First-principles data

[r2SCAN] molybdite (MoO₃), XPS O 1s signal, reference: IrO2, in space group 136: binding energy relative to the valence band maximum = 528.33 eV, BE shift = -1.67 eV, initial-state core-level shift = -2.71 eV, core-level shift due to final-state effects = 1.04 eV
[HSE06+D3] cubic perovskite CaRbF₃: isotropic shear modulus = 30.1 GPa, Young's modulus (isotropic average) = 76.5 GPa, isotropic transverse contraction ratio = 0.270, C11 = 123 GPa, C12 = 21.8 GPa, C13 = 21.8 GPa [measured: shear modulus 27.28 GPa (perovskite, 298 K, Hill average of measured single-crystal constants, ultrasonic pulse), Poisson's ratio 0.27 (perovskite, 298 K, Hill average of measured single-crystal constants, ultrasonic pulse)]
[r2SCAN+rVV10] La₇SbS₅ in No. 63: net magnetic moment μ = 0.00 Bohr magnetons per atom
[SG4] ordered Ta₁.₅Nb₀.₅Mo in No. 139, +0.5% biaxial strain parallel to (001): volume = 16.9 Å^3/atom
[r2SCAN+U] Ni3(SeO3)3·H2O in P-1: Curie–Weiss temperature = -44 K [measured: Curie-Weiss temperature -85 K (from a fit above 100 K, by magnetic susceptibility)]
[r2SCAN] Ba5Pt2O9 in P321, at 600 K: median mean free path (MFP) of heat-conducting phonons = 12 nm, median group speed of heat-conducting phonon modes = 2.0 km s⁻¹, median relaxation time of heat-carrying phonons = 4.7 ps
[r2SCAN+rVV10] InCdSbTe in No. 160, at a temperature of 600 K: frequency at 50% cumulative lattice thermal conductivity for 100 nm grains = 37 1/cm, frequency at 90% cumulative lattice thermal conductivity for 100 nm grains = 83 1/cm
[r2SCAN] Rh₃ZrB in No. 221, (111) surface, terminated by a half layer of B, with ZrRh₃ beneath: mean in-plane tensile surface stress = 2.1 N/m
[r2SCAN+rVV10 shifted to the HSE06 gap] Cs2KCd2Br7 in I4/mmm: refractive index in the long-wavelength limit = 1.83, high-frequency dielectric constant = 3.35, real part of the complex refractive index at 589 nm = 1.89, optical anisotropy Δn in the long-wavelength limit = 0.006, birefringence at a wavelength of 589 nm = 0.004, reciprocal dispersive power = 18
[r2SCAN] Zr2Ti3Co4 in P21/c: electric field gradient (EFG) V_zz at zirconium nuclei = 3.18 ×10²¹ V/m², asymmetry parameter of the electric field gradient at Zr = 0.35, unsigned quadrupole coupling constant (QCC) of Zr = 13.5 MHz, frequency of the uppermost Zr NQR line = 3.97 MHz
[r2SCAN+U] RhAu₂FeO₄ in No. 166: formation energy per atom = -0.91 eV/atom
[r2SCAN] Cs₃HSe₂O₈ in No. 11: electron effective mass at 22° from [101] = 0.59 m_0, electron effective mass at 7° from [101̄] = 0.63 m_0, b-axis electron effective mass = 0.67 m_0
[r2SCAN] ReB2-type WB2 in P63/mmc: ρ = 11.94 g/cm^3, E_coh = 7.14 eV/atom, Fermi-level density of states = 0.107 per eV per atom [measured: WB2 (hexagonal): density 12.75 g/cm³]
[r2SCAN] GaNi₄Y in No. 65: elastic shear modulus = 72 GPa, E = 186 GPa
[r2SCAN+U and HSE06] SnMnLaSrO₆ in No. 1 (remark: signs depend on the cell's orientation): piezoelectric modulus e11 = 0.42 C m⁻², piezoelectric modulus e12 = 0.15 C m⁻², piezoelectric modulus e13 = -0.13 C m⁻², piezoelectric modulus e14 = 0.14 C m⁻², piezoelectric modulus e15 = -0.02 C m⁻², piezoelectric modulus e16 = -0.10 C m⁻²
[r2SCAN] Sn₂CuTa in No. 129: resistivity–mean free path product along the worst axis = 83.9 ×10⁻¹⁶ Ω m²